{"formula": "Tl2SnCl6 (Fm-3m, 36 atoms per cell, diffraction)", "source": "measured", "cell volume V [Å³]": 991}
{"formula": "GdAg (Pm-3m, Z = 1, diffraction)", "source": "measured", "cell volume V [Å³]": 48}
{"formula": "H3Rh(CN)6 (trigonal, P-31m, Z = 1)", "source": "measured", "cell volume V [Å³]": 220}
{"formula": "KCoF3 (Pm-3m, Z = 1, diffraction)", "source": "measured", "cell volume V [Å³]": 67}